First-principles data

As measured, Dy3GaO6 (Cmc21) has a volume of 13.43 Å³/atom (diffraction). Within PBE, Dy3GaO6 (Cmc21, No. 36) is found to have a mean atomic volume of 14 Å^3/atom.
La2CdO2Se2 (P42/nmc, No. 137) was studied in r2SCAN, where its enthalpy of formation equals -2.7 eV atom⁻¹.
Within PBEsol, GaAlN2 (R-3m, No. 166) is found to have a mean atomic volume of 9 Å^3/atom.
Experiment gives RbReO4 (H0_4, I41/a) a density of 4.99 g/cm³. RbReO4 (I-4) was studied in r2SCAN, where its D_calc equals 5.16 g/cm³.